compound; space group; expt.; theory; remark; result
BaPd2PtAs2; I4/mmm; -; DFT (r2SCAN); -; "minimum platinum–arsenic bond distance d_min 2.35 Å; minimum palladium–arsenic bond distance d_min 2.49 Å; minimum barium–platinum bond distance d_min 3.27 Å"
ordered InAs0.2Sb0.8; I-4m2; -; DFT (r2SCAN); -; volume 33.8 Å³ per atom
Sc6NiIr5; Cmmm; -; DFT (r2SCAN); -; E_f -1.02 eV/atom
C14 TaMn2; -; -; DFT (r2SCAN); -; "elastic shear modulus 115 GPa; Young's modulus 262 GPa"
Hf6PtZn5; Immm; -; DFT (r2SCAN); -; "reflectance at 450 nm 53 %; reflectance at 550 nm 54 %; reflectance at 633 nm 55 %; reflectance at 650 nm 56 %"
MgV5O12; P1; -; r²SCAN+U and HSE06; signs depend on the cell's orientation; "piezo constant e21 0.04 C/m²; piezo constant e22 0.19 C/m²; piezo constant e23 -0.17 C/m²; piezo constant e24 0.10 C/m²; piezo constant e25 -0.10 C/m²; piezo constant e26 0.05 C/m²"
MnGe; P213; ordered moment = 1.83 μB (B20 cubic, for Mn, 10 K, neutron powder diffraction), saturation moment per atom = 1 μB (cubic B20 (FeSi type), ceramic, high-field magnetisation); DFT (r2SCAN); -; "maximum on-site magnetic moment 3.21 Bohr magnetons; magnetic polarization J 0.00 T; absolute value of the spin polarization at EF 0.00 %; FM stabilisation energy against the most favourable competing order -20 meV per magnetic atom"
Pt9Ga2Sn; P4/mmm; -; DFT (r2SCAN); -; "plasma frequency ωp 2.66 eV; RMS Fermi velocity 2.83 ×10⁵ m/s; figure of merit ρ0λ 21.2 ×10⁻¹⁶ Ω m²; lowest plasma frequency ωp 1.88 eV; maximum plasma frequency 2.98 eV; ρ0λ along the best axis 17.5 ×10⁻¹⁶ Ω m²"
YScPdAg; P4mm; -; DFT (r2SCAN); -; "free-carrier plasma energy without interband screening 5.62 eV; smallest principal Drude plasma energy ħω_p 5.32 eV; lowest plasmon excitation energy 11.24 eV; quasi-static Q_LSPR (−ε1/ε2) at 633 nm 0.53; absorptance averaged over the solar spectrum in the opaque limit 39 %; daylight transmission at 10 nm thickness 52 %"
ZnPd3; P63/mmc; -; vdW-DF2; -; calculated band gap Eg 0.00 eV
LaPdGa; P-62m; -; DFT (r2SCAN); -; "Re(ε) at 633 nm 0.10; optical dielectric constant (imaginary part, 633 nm) 21"
FePtNi3; Imm2; -; PET-OMat-S (machine-learned potential); -; "shear modulus (VRH average) 83.09 GPa; VRH Young's modulus 218.8 GPa; VRH Poisson's ratio 0.317; aggregate compressional wave velocity VP 5.133 km/s; transverse elastic wave velocity in the polycrystal 2.659 km/s; θD from the mean sound velocity 386.3 K"
fluorite-type LaH2; Fm-3m; volume = 15.17 Å³/atom (diffraction); DFT (r2SCAN); -; volume 15.2 Å³ per atom
Se2Cl; C2/m; -; r²SCAN+D3(BJ); -; wavenumber of the lowest-lying optical phonon at the Brillouin zone centre (negative if imaginary) -57.60 cm^-1
ordered Ta2.5Nb0.5W2; P4/mmm; -; DFT (r2SCAN); -; "Re(ε) at 633 nm -3.0; optical dielectric constant (imaginary part, 633 nm) 16"
CaAu7In2Si2; C2/m; -; DFT (r2SCAN); -; resistivity × MFP, worst axis 23.4 ×10⁻¹⁶ Ω m²